Computed values

crystal; symmetry; case; functional; result; observed
Ti2Ta2Nb5; P-1, no. 2; -; r²SCAN; resistivity times mean free path along worst axis 9.36 ×10⁻¹⁶ Ω m²; -
MgPd2Zn3; C2/c; -; r²SCAN; states at the Fermi level 0.29 per eV per atom; -
BaSrMgBi2; Cmc21; -; HSE; "theoretical least direct gap 0.96 eV; theoretical band gap with spin-orbit coupling 0.32 eV; theoretical least direct gap with spin-orbit coupling 0.48 eV"; -
SrAg2S2; I4_1/amd, no. 141; -; r²SCAN; hole mass (harmonic mean over directions) 0.512 m_e; -
cubic SrSnO3; Pm-3m, no. 221; -; GW (G₀W₀@r²SCAN); theoretical band gap 3.82 eV; SrSnO3 (Pnma): band gap 3.9 eV (powder, 295 K, UV-Vis-NIR reflectance)
MnZrO4; P2/c; -; r²SCAN+U; "Neel temperature 62 K; mean field temperature 104 K; Curie Weiss temperature -91 K; magnon bandwidth 19 meV; fastest magnon speed 6.5 km/s; slowest magnon speed 4.0 km/s"; -
P63/mmc Nb2AlC(0001) on P42/mnm RuO2(101); -; -; r²SCAN+rVV10; "work of separation 5.23 J/m²; shortest distance across 2.00 Å; contact potential -0.49 eV"; -
MnPtAu2; P4/mmm; -; r²SCAN; sizes of spin moments (with spin-orbit coupling, Mn) 4.32 μB; -
Ca3Mo2O7; Cc, no. 9; at T = 600 K; r²SCAN+U; "frequency below which heat is carried in 100 nm grains (50%) 72 cm-1; frequency below which heat is carried in 100 nm grains (90%) 237 cm-1"; -
Sr2MnF6; P42/mnm; -; r²SCAN+U; site moments (Mn) 4.29 μB; -
Rb3K2AuSb2; R-3m, no. 166; -; r²SCAN; "density 4.150 g/cm³; mean distance to the nearest neighbour 3.275 Å; lattice constant a 6.075 Å; lattice constant c 29.10 Å; mean distance from the Au site to its 2 nearest neighbours 2.663 Å"; -
Ba2CaGa; P4/mmm; -; r²SCAN; "shear modulus 11.1 GPa; Young's modulus 27.3 GPa; Poisson ratio 0.22; density 3.66 g/cm³; hydrostatic bulk modulus 16.1 GPa; universal anisotropy index 0.51"; -